Calculated properties

Task: estimate the r2SCAN meta-GGA result for VRhGa$_{2}$ in Fm-3m.
Answer: ω$_{p}$ 5.21 eV, √⟨v_F²⟩ 6.31 ×10⁵ m/s, λ × ρ$_{0}$ 11.8 ×10⁻¹⁶ Ω m² and spin polarization P of the electric current 14 %

Q: What does r²SCAN+U give for CaFe$_{2}$SnO$_{6}$ in R3?
A: The magnitude of the Fe spin magnetic moment with spin-orbit coupling is 3.91 Bohr magnetons.

Q: What does r2SCAN meta-GGA give for Y$_{12}$Ni$_{6}$Ga in Im-3?
A: The gallium 4p occupation number per atom is 2.7 and the centre of gravity of the occupied Ga 4p states with respect to the Fermi energy is -1.38 eV.

Q: What does r²SCAN with HSE06 band edges give for Eu on Al's site in Al7BN8 in Cm (site 4b at 0.34 0.24 0.17, in the growth that favours it most)?
A: The midgap formation energy is 2.63 eV.

Task: estimate the DFT (PBEsol) result for Nb$_{5}$Pb in Cmmm.
Answer: Debye temperature (elastic) 295.9 K

Q: What does DFT-LDA give for UCoGa$_{5}$ in P4/mmm (+0.5% biaxial strain in the (001) plane)?
A: The average volume per atom is 16.1 Å3/atom.
Experimentally, unstrained UCoGa5 (P4/mmm) has a volume of 17.24 Å³/atom (diffraction).

Q: What does r2SCAN meta-GGA give for SrCe$_{2}$PN$_{5}$ in I4/mcm?
A: The dE_g/dP is 9.7 meV/GPa, the calculated volumetric deformation potential of the energy gap is -1.52 eV, the calculated slope of the minimum direct gap vs. ln(V/V$_{0}$) is -1.68 eV and the B is 157 GPa.

Q: What does r2SCAN meta-GGA give for BaSrAl$_{4}$ in Imm2?
A: The compression modulus is 42 GPa.

Q: What does r2SCAN meta-GGA give for Cs3CdH5 in I4/mcm?
A: The unit-cell edge length a is 8.377 Å and the c-axis lattice parameter is 12.70 Å.
Experimentally, Cs3CdH5 (I4/mcm) has a = 8.424, c = 12.592 Å.

Q: What does Boltzmann equation in the hybrid HSE06 give for Zn$_{2}$SiS$_{2}$ in Imm2 (temperature: 300)?
A: The average κ$_{L}$ at room temperature (HSE06, BTE) is 11.43 W/(m K), the κ$_{L}$ along the lowest-κ direction at room temperature (HSE06, BTE) is 9.85 W/(m K), the anisotropy factor κ$_{lat}$(max)/κ$_{lat}$(min) at room temperature from the BTE with the HSE06 hybrid functional is 1.26, the mean frequency-normalised phonon linewidth at room temperature from HSE06 Boltzmann transport is 1.65 % and the κ$_{C}$/(κ$_{P}$ + κ$_{C}$) at room temperature (phonon BTE, HSE06) is 1.45 %.

Task: estimate the r2SCAN meta-GGA result for zircon-type YAsO4 in I41/amd (at 600 K).
Answer: 3rd-order/2nd-order force ratio in percent for thermal displacements with classical statistics 20, percentage share of four-phonon interactions in the scattering of heat-conducting phonons 11 and percent of lattice heat conduction due to interband phonon tunneling 9

Q: What does r²SCAN+U give for Pu$_{2}$Br$_{3}$F in C2/m?
A: The mean net atomic charge of Pu from Bader analysis is 1.55 e, the mean net atomic charge of Br from Bader analysis is -0.75 e and the mean net atomic charge of F from Bader analysis is -0.85 e.

Q: What does r2SCAN meta-GGA give for GdAgS$_{2}$ in P4$_{1}$2$_{1}$2?
A: The normalized first moment of the occupied S 3p projected density of states about the VBM is -2.83 eV.

Task: estimate the r²SCAN + spin-orbit coupling result for CsMgInF$_{6}$ in Imma.
Answer: spin splitting ΔE$_{VB}$ 0.00 meV, valence-band spin-splitting coefficient α 0.00 eV Å, energy separation of the spin-split conduction bands 0.00 meV and conduction-band spin-splitting coefficient α 0.00 eV Å

Q: What does HSE12 give for the (100) surface of Ga6PAs5 in C2 (17.9 Å film)?
A: The surface EA is 3.77 eV.

Q: What does DFT (PBEsol) give for a free-standing 2D crystal of GaB$_{3}$N$_{2}$P$_{2}$ (+1% uniaxial strain in its plane, at right angles to a shortest lattice vector)?
A: The E$_{strain}$ is 1.158 meV atom⁻¹ and the σ$_{2D}$ (uniaxial, tensile positive) is 1.912 N/m.

Q: What does r²SCAN+rVV10 give for Ru$_{2}$Si (001) (Pnma) covered by Ta$_{2}$AlC (0001) (P6$_{3}$/mmc)?
A: The ideal work of separation is 5.47 J/m^2, the closest atomic contact across the interface is 2.49 Å and the contact potential V$_{c}$ is 0.486 eV.

Task: estimate the r2SCAN meta-GGA result for WMoGe4 in P4/mmm.
Answer: W-site V$_{zz}$ -7.19 ×10²¹ V/m², quadrupole asymmetry parameter for tungsten 0.00, Mo-site V$_{zz}$ -2.76 ×10²¹ V/m², quadrupole asymmetry parameter for molybdenum 0.00, absolute value of the nuclear quadrupole coupling constant of molybdenum 1.47 MHz and highest pure quadrupole resonance frequency of molybdenum 0.441 MHz

Task: estimate the r2SCAN meta-GGA result for Sc$_{6}$As$_{2}$Se$_{3}$S in C2/m.
Answer: compression modulus 90 GPa

Task: estimate the r2SCAN meta-GGA result for YNi$_{2}$Ga$_{3}$ in Cmcm.
Answer: ε′(633 nm) 0.89 and ε$_{2}$ at 633 nm 16

Task: estimate the r2SCAN meta-GGA result for Rb$_{3}$V$_{5}$O$_{14}$ in P31m.
Answer: hull distance 0.0 meV atom⁻¹, atomization energy per atom 5.52 eV atom⁻¹ and theoretical density 3.50 g/cm3

Task: estimate the r2SCAN meta-GGA result for ScNi$_{2}$Al$_{5}$ in Immm.
Answer: average QTAIM atomic volume of Sc 12.8 Å3, average QTAIM atomic volume of Ni 29.6 Å3 and average QTAIM atomic volume of Al 10.4 Å3

Task: estimate the r²SCAN+D4 result for AuS$_{2}$Br in C222$_{1}$ (remark: doubtful).
Answer: mean clamped-ion dielectric constant 7.658 and n$_{∞}$ (orientational average) 2.767

Q: What does DFT (PBEsol) give for MgSc$_{2}$GeN$_{4}$ in I-42m (-0.5% uniaxial strain along [100])?
A: The average volume per atom is 13.1 Å3/atom.